DFT results

sodium aluminum germanide NaAlGe in #129
functional: PBEsol
ΔHf: -0.20 eV per atom

lithium zirconium nickel hydride LiZrNi₂H₆ in #123
functional: PBEsol
ρ: 5.07 g/cm^3
Fermi-level density of states: 0.26 per eV per atom

dhcp Au
functional: EAM (force field)
V/N: 17.0 Å3/atom
experiment: Au (Fm-3m): volume = 16.96 Å³/atom (diffraction)

cubic BiK₃ in #225
functional: PBEsol+D3(BJ)
remark: doubtful: the gap is so narrow that the bands may be inverted
conduction-band effective mass: 0.04 m₀

hole in rutile SnO₂ under strains of +1.3% and +1.3%
functional: HSE with exact exchange tuned to Koopmans' condition for each design
polaron stabilisation energy: 0.306 eV
hopping energy barrier ΔE_hop: 0.335 eV
photoionization energy of the trapped carrier: 1.70 eV
residual energy E_res once the hole has left: 0.000 eV

cesium chromium sulfide Cs₄CrS₅ in #9
functional: PBE
largest site-resolved magnetic moment: 1.63 μ_B
magnetization: 0.06 T
energetic preference for ferromagnetism over the lowest-lying alternative ordering: 0.0 meV per magnetic atom

CuAl2-type RhZr₂, -1.5% biaxial strain in the (001) plane
functional: PET-OMat-S (machine-learned potential)
energy relative to the unstrained structure: 4.734 meV/atom
average in-plane stress (tensile positive): -2.402 GPa

alpha-ZnP₂O₆
functional: r2SCAN
ρ: 3.63 g/cm^3
E_hull (compound itself excluded from the hull): -37 meV/atom
cohesion energy: 5.03 eV per atom
experiment: ZnP2O6 (amorphous): density = 2.88 g/cm³ (melt-quenched glass)

intermetallic Mg₃MnNi₂ in #227
functional: PBEsol
DOS within ~0.4 eV of EF: 0.572 states/eV per atom
spin polarization near the Fermi level: 7.18 %
max. atomic spin moment ms: 2.882 μ_B

Heusler SnHfCo₂ in #225, double counting: fixed, kelvin: 600
functional: PBEsol+DMFT at 600 K with a fixed double counting
smaller of the magnetic-ion shares of the valence and conduction band edge states in DMFT, taken as 0 when no gap exists or a wide band sets it: 0.0 %
average long-lived magnetic moment of the Co atoms from DMFT: 0.6 μ_B

AlO₂H in #160
functional: r2SCAN+rVV10
theoretical direct gap Eg^dir: 6.89 eV

maldonite (BiAu₂)
functional: r2SCAN
ΔHf: 0.02 eV per atom

niobium vanadium carbide NbVC in #156
functional: PBEsol
lowest q = 0 optical phonon frequency ν_opt (minus sign if imaginary): 183.2 cm^-1

intermetallic ScSn₂ in #141
functional: r2SCAN, for the best-conducting or the mean polarisation
energy of the lowest-lying plasmon mode for the most conducting or the mean polarization: 14.55 eV

ScLuSi₂O₇ in #5, at 8 GPa
functional: TPSS
theoretical VBM–CBM gap: 5.18 eV

potassium lithium iodide KLi₆I₇ in #36
functional: r2SCAN+rVV10
ρ: 3.31 g/cm^3
E_hull (compound itself excluded from the hull): 24 meV/atom
cohesion energy: 2.88 eV per atom

intermetallic Ba₃Pd₂Tl in #164
functional: r2SCAN
ρ: 7.22 g/cm^3
E_hull (compound itself excluded from the hull): 147 meV/atom
cohesion energy: 3.16 eV per atom
Fermi-level density of states: 0.89 per eV per atom

strontium lanthanum gold silicide SrLaAu₂Si₂ in #187, no spin
functional: r2SCAN
V/N: 24.0 Å3/atom

L11 CuPt in #166, +4.5% uniaxial strain along [0001], other dimensions held
functional: EAM (force field)
lowest q = 0 optical phonon frequency ν_opt (minus sign if imaginary): 78.62 cm^-1

Na2NiTe2 in Cmc21
functional: r2SCAN
ΔHf: -0.67 eV per atom

intermetallic ThNi₄Hg in #216
functional: r2SCAN
theoretical VBM–CBM gap: 0.00 eV

4H-Ag, at 5 GPa
functional: PBEsol
volumetric strain: -3.738 %

cubic Al₃Zr
functional: PET-OMAD-S (machine-learned potential)
V/N: 16.9 Å3/atom
experiment: Al3Zr (I4/mmm): volume = 17.34 Å³/atom (diffraction)

α-CdSO₄
functional: PBE
a-axis lattice constant: 6.588 angstrom
unit cell dimension b: 4.857 angstrom
cell parameter along the c axis: 4.888 angstrom
ρ: 4.426 g/cm^3
mean nearest-neighbour (NN) spacing: 1.622 angstrom
minimum nearest-neighbour distance: 1.479 angstrom
experiment: a = 6.558, b = 4.698, c = 4.719 Å (diffraction, on the paper's own axes), density = 4.691 g/cm³ (orthorhombic)

VO(OH)2 in Amm2
functional: r2SCAN+rVV10
largest site-resolved magnetic moment: 0.69 μ_B
magnetization: 0.00 T
energetic preference for ferromagnetism over the lowest-lying alternative ordering: -13 meV per magnetic atom

intermetallic FeBe₃ in #59
functional: r2SCAN
ρ: 4.16 g/cm^3
E_hull (compound itself excluded from the hull): 91 meV/atom
cohesion energy: 4.10 eV per atom
Fermi-level density of states: 0.17 per eV per atom

strontium nickel silicide SrNiSi₂ in #63
functional: PBE
ρ: 4.54 g/cm^3
E_hull (compound itself excluded from the hull): -7 meV/atom
cohesion energy: 4.38 eV per atom
Fermi-level density of states: 0.49 per eV per atom

calcium phosphide CaP₃ in #2
functional: r2SCAN+rVV10
ΔHf: -0.77 eV per atom

tantalum niobium silicide Ta₂NbSi₆ in #21
functional: PBEsol
remark: doubtful: it includes the strain energy of another functional's geometry
ΔHf: -0.60 eV per atom

intermetallic NaPt₃Cd₄ in #123
functional: r2SCAN
ΔHf: -0.32 eV per atom

scandium gold germanide ScAuGe in #187
functional: r2SCAN
net spin moment: 0.00 μB/atom

yttrium aluminum nitride YAlN₂ in #156
functional: LDA
lowest q = 0 optical phonon frequency ν_opt (minus sign if imaginary): 170.9 cm^-1
ε∞ (isotropic average): 6.229
n_avg (long-wavelength limit, mean over directions): 2.496
birefringence (ne − no): -0.143